{"formula": "La4IrIn intermetallic", "sg": "C2/c", "xc": "DFT-r2SCAN", "bandgap calculated with spin–orbit coupling (SOC) [eV]": 0.00}
{"formula": "BNSe2Sn2", "sg": "P21", "case": "temperature: 200", "xc": "Boltzmann equation in r²SCAN+rVV10", "⟨Γ/ω⟩ (phonon BTE, r2SCAN, 200 K) [%]": 1.95, "off-diagonal share of the lattice thermal conductivity at 200 K from r2SCAN Boltzmann transport [%]": 4.71}
{"formula": "C7H7NO5", "sg": "P21/c", "xc": "r²SCAN+rVV10", "atomic volume [Å^3/atom]": 9.1}
{"formula": "indium chromium oxide In2CrO6", "sg": "I-42m", "case": "lattice fixed to that of In2MoO6", "xc": "MACE-MPA-0 (machine-learned potential)", "elastic constant C11 [GPa]": 137.0, "elastic constant C12 [GPa]": 91.51, "elastic constant C13 [GPa]": 63.84, "elastic constant C33 [GPa]": 161.6, "elastic constant C44 [GPa]": -5.96}
{"formula": "Zn2OS", "sg": "I-42d", "case": "(110) surface, 3.5 Å film", "experimental value": "ZnO0.5S0.5 (alloy): band gap 2.6 eV (films by pulsed laser deposition and ALD)", "xc": "HSE12", "calculated E_g [eV]": 4.43}
{"formula": "MnCoRuAl intermetallic", "sg": "F-43m", "xc": "DFT-r2SCAN", "λ at the reflectance dip [nm]": 690, "dip reflectivity R_dip [%]": 50}
{"formula": "In2SnBi2", "sg": "C2/m", "case": "+1% biaxial strain in the (100) plane, other dimensions held", "xc": "DFT-r2SCAN", "lowest zone-centre optic mode frequency (negative when imaginary) [cm⁻¹]": 10.34}
{"formula": "La4Ir3Cu intermetallic", "sg": "Pmm2", "xc": "DFT-r2SCAN", "DOS(E_F) (with SOC) [per eV per atom]": 0.60, "atomisation energy per atom including spin-orbit effects [eV/atom]": 5.43}
{"formula": "AgCuMg4Rh2Sb4", "sg": "Pc", "xc": "r²SCAN+rVV10", "magnetic moment [μB per atom]": 0.00}
{"formula": "wakefieldite (yttrium orthovanadate)", "experimental value": "static permittivity 9.9 (polycrystal, microwave dielectric measurement)", "xc": "DFT-PBEsol", "ε(0)": 11.6}
{"formula": "GeMg2O6Sn3", "sg": "Cm", "xc": "DFT-PBEsol", "atomic volume [Å^3/atom]": 17.1}
{"formula": "C5H12ClGaO", "sg": "P21/c", "xc": "r²SCAN+rVV10", "O NQCC (absolute value) [MHz]": 8.60, "highest nuclear quadrupole resonance frequency of oxygen [MHz]": 2.28, "EFG V_zz (Cl) [×10²¹ V/m²]": 14.8, "EFG asymmetry (Cl)": 0.13, "Cl NQCC (absolute value) [MHz]": 29.2, "highest nuclear quadrupole resonance frequency of chlorine [MHz]": 14.6}
{"formula": "K3Mg2PdF9", "sg": "P-3m1", "xc": "DFT-r2SCAN", "electron effective mass m* [mₑ]": 12.00}
{"formula": "strontium magnesium bromide SrMgBr4", "sg": "P2/m", "xc": "r²SCAN+rVV10", "formation energy [eV/atom]": -1.99}
{"formula": "1T-vanadium diselenide", "sg": "P-3m1", "xc": "optB88-vdW", "atomic volume [Å^3/atom]": 20.4}
{"formula": "SrPdGa11 intermetallic", "sg": "C2/m", "xc": "DFT-r2SCAN", "CIE 1976 lightness": 90, "redness (a*)": 0.00, "colour coordinate b*": 0.00, "chroma in the CIE L*a*b* colour space": 0.00}
{"formula": "Si2N2O glass", "case": "substitutional H on the N site", "xc": "DFT-HSE06", "remark": "this method missed its lab check in oxides; a learned potential made the glass; only 3 of 6 sites gave a value", "std. dev. over sites, vertical level vs. VBM, 0 → +1 [eV]": 0.73}
{"formula": "Ge3MoSiTi", "sg": "C2", "xc": "DFT-HSE06", "calculated E_g [eV]": 0.00}
{"formula": "La2Ni4AgSb3", "sg": "P-4m2", "xc": "DFT-r2SCAN", "DOS(E_F) (with SOC) [per eV per atom]": 0.45}
{"formula": "silver aluminum tin selenide AgAlSnSe4", "sg": "I-4", "xc": "HSE06+D3", "atomic volume [Å^3/atom]": 25.6}
{"formula": "anatase-type tantalum oxynitride", "case": "electrons in the conduction band", "xc": "HSE06+SOC", "S (900 K, doping 1e+18 cm⁻³) [μV/K]": -561, "S (900 K, doping 1e+19 cm⁻³) [μV/K]": -364, "S (900 K, doping 1e+20 cm⁻³) [μV/K]": -177}
{"formula": "cesium scandium plutonium telluride Cs3ScPu2Te6", "sg": "C2/m", "xc": "DFT-HSE06", "calculated minimum vertical gap between the valence and conduction bands [eV]": 1.79}
{"formula": "manganese hafnium bromide MnHfBr6", "sg": "P-31c", "xc": "r²SCAN+U+rVV10 shifted to the HSE06 gap", "long-wavelength refractive index": 2.01, "high-frequency dielectric constant": 4.06, "n(589 nm)": 2.08, "long-wavelength birefringence": 0.031, "birefringence at a wavelength of 589 nm": 0.037, "Abbe number (ν_d)": 19}
{"formula": "monoclinic lead tellurite", "xc": "DFT-r2SCAN", "minimum Te–O interatomic distance [Å]": 1.87, "minimum Pb–O interatomic distance [Å]": 2.26}